Simulation summary

PBE0 gives calcite-type vanadium borate a unit cell dimension a of 4.610 Å and a length of lattice vector c of 14.567 Å. As measured, it has a = 4.573, c = 14.32 Å (diffraction).
r2SCAN gives V3B2 in #127 a unit cell dimension a of 5.701 Å, a length of lattice vector c of 3.007 Å, a calculated density of 5.928 g/cm^3, a mean NN distance of 2.081 Å and a min. internuclear distance of 1.786 Å. As measured, it has a = 5.746, c = 3.032 Å and a density of 5.75 g/cm³ (tetragonal, theoretical density).